{"compound": "KC3O4N5", "space_group": "P21/c", "method": "r²SCAN shifted to the HSE06 gap", "calculated onset above band gap [eV]": 0.09, "onset of direct absorption at 10 per μm [eV]": 2.87, "direct absorption at 589 nm [per μm]": 0.00, "efficiency of an ideal solar cell 0.5 μm thick by direct absorption [%]": 7.8}
{"compound": "FeSnRuO6", "space_group": "P42nm", "method": "r²SCAN+U", "states at Fermi level with spin-orbit coupling [per eV per atom]": 0.03}
{"compound": "C4O8N8Cl4", "space_group": "P21/c", "method": "r²SCAN+rVV10 shifted to the HSE06 gap", "refractive index at long wavelengths": 1.88, "electronic permittivity": 3.52, "refractive index at 589 nm": 1.97, "birefringence at long wavelengths": 0.143, "birefringence at 589 nm": 0.188, "onset of direct absorption at 1 per μm [eV]": 2.64}
{"compound": "S", "space_group": "P3221", "system": "at 0.5 GPa", "method": "r²SCAN+D3(BJ)", "volume [Å³ per atom]": 23, "experimental value": "S (Fddd) at ambient pressure: volume = 25.76 Å³/atom (298 K, diffraction)"}
{"compound": "C18H16O5", "space_group": "P-1", "method": "r²SCAN+rVV10", "electron mass (at 7° from a) [m_e]": 14, "electron mass (at 6° from [01−1]) [m_e]": 34}
{"compound": "Y4P2Se", "space_group": "R-3m", "method": "r²SCAN+rVV10", "plasma frequency [eV]": 2.52, "rms Fermi velocity [×10⁵ m/s]": 4.10, "resistivity times mean free path [×10⁻¹⁶ Ω m²]": 33.2, "lowest plasma frequency [eV]": 1.82, "highest plasma frequency [eV]": 2.81, "resistivity times mean free path along best axis [×10⁻¹⁶ Ω m²]": 26.8}
{"compound": "Ca3Ce2HfN6", "space_group": "C2/m", "method": "r²SCAN", "electron mass (at 7° from the normal to the ab plane) [m_e]": 4.5, "electron mass (at 7° from a) [m_e]": 14, "electron mass (along b) [m_e]": 17}
{"compound": "InV2O5", "space_group": "Cmcm", "method": "r²SCAN+U", "remark": "metallic, and in good metals electrons carry most of the heat", "bulk over shear modulus": 2.68, "longitudinal sound speed [km/s]": 7.17, "transverse sound speed [km/s]": 3.58, "mean sound speed [km/s]": 4.02, "Debye temperature [K]": 521, "minimum lattice thermal conductivity [W/(m K)]": 1.5}
{"compound": "ScZr2Ru4Al", "space_group": "R-3m", "method": "r²SCAN", "electrons per atom (filled shells, Al 3p)": 2.1, "band centre from the Fermi level (filled shells, Al 3p) [eV]": -3.19}
{"compound": "RbBaPdF6", "space_group": "Imma", "method": "r²SCAN", "energy above hull [meV/atom]": 45, "cohesive energy [eV/atom]": 4.11, "density [g/cm³]": 4.28}
{"compound": "La8Co4In", "space_group": "C2/m", "method": "r²SCAN", "shear modulus [GPa]": 14.0, "Young's modulus [GPa]": 37.5, "Poisson ratio": 0.34, "density [g/cm³]": 6.72, "hydrostatic bulk modulus [GPa]": 38.7, "universal anisotropy index": 0.99}
{"compound": "V12ZnSn3", "space_group": "Pmmm", "method": "r²SCAN", "bulk modulus [GPa]": 119}
{"compound": "GdNiBC", "space_group": "P4/nmm", "method": "r²SCAN", "band centre from the Fermi level (filled shells, B 2p) [eV]": -4.55, "electrons per atom (filled shells, C 2p)": 3.2, "band centre from the Fermi level (filled shells, C 2p) [eV]": -2.77}
{"compound": "BaSr5Mg6", "space_group": "Cmmm", "method": "r²SCAN", "mean Bader charge (Ba) [e]": 0.86, "mean Bader charge (Sr) [e]": 1.14, "mean Bader charge (Mg) [e]": -1.09}
{"compound": "AgZnVO4", "space_group": "I-4", "method": "r²SCAN", "powder d [pm/V]": 7.17, "largest d with pump and harmonic polarised alike [pm/V]": 9.79, "Miller ratio [pm/V]": 0.294}
{"compound": "Ba2SiSe4", "space_group": "Ama2", "method": "r²SCAN+rVV10", "electron density of states mass [m_e]": 0.64, "effective density of conduction states at 300 K [per cm³]": 1.3e+19, "distance to the next conduction band [eV]": 0.13, "hole mass [m_e]": 1.8, "hole density of states mass [m_e]": 2.9, "effective density of valence states at 300 K [per cm³]": 1.3e+20}
{"compound": "Cu2HgSnTeS3", "space_group": "Cm", "system": "temperature: 300, mass of: Hg, mass: 69.7", "method": "Boltzmann equation in r²SCAN, with Hg's mass set to 69.7", "remark": "without scattering by electrons", "lattice thermal conductivity along b at 300 K by the Boltzmann equation in r2SCAN, with one element's mass changed [W/(m K)]": 2.81, "lattice thermal conductivity along c at 300 K by the Boltzmann equation in r2SCAN, with one element's mass changed [W/(m K)]": 2.21}
{"compound": "Ta2MoS4Se2", "space_group": "P-6m2", "system": "-3% biaxial strain in the (0001) plane", "method": "r²SCAN+rVV10", "lattice constant a [Å]": 3.221, "lattice constant c [Å]": 19.47, "density [g/cm³]": 7.060, "mean distance to the nearest neighbour [Å]": 2.468, "shortest distance from S to its first shell of neighbours [Å]": 2.444, "longest distance from S to its first shell of neighbours [Å]": 2.446}
{"compound": "SrO-terminated SrTiO3(001) with a Mo(110) overlayer", "method": "r²SCAN+rVV10", "spacing [Å]": 2.39}
{"compound": "CsCaGaS3", "space_group": "Cmcm", "method": "HSE06", "calculated least direct gap [eV]": 3.06, "calculated band gap with spin-orbit coupling [eV]": 3.05}
{"compound": "cubic yttrium sesquioxide", "system": "silicon-on-oxygen substitution", "method": "r²SCAN with HSE06 band edges", "zero phonon line (hole capture at charge +3) [eV]": 3.25, "mean phonon energy (hole capture at charge +3) [meV]": 53, "emission peak if radiative (hole capture at charge +3) [eV]": 2.28}
{"compound": "Mn2CuAl", "space_group": "Fm-3m", "method": "r²SCAN, by a search for non-collinear orders", "net moment with spins free to turn [μB per formula unit]": 4.73}
{"compound": "Ti3Ge", "space_group": "I-4", "method": "G0W0 from r²SCAN", "lifetime of electrons at 2 eV by G0W0 [fs]": 3.9, "inelastic mean free path of electrons at 2 eV by G0W0 [nm]": 0.3, "inelastic mean free path of electrons at 5 eV by G0W0 [nm]": 0.2, "lifetime of holes at 2 eV by G0W0 [fs]": 3.2, "inelastic mean free path of holes at 2 eV by G0W0 [nm]": 0.4}
{"compound": "HfSnS4", "space_group": "P-4m2", "method": "GW (G0W0 from PBEsol)", "calculated smallest direct gap [eV]": 2.022}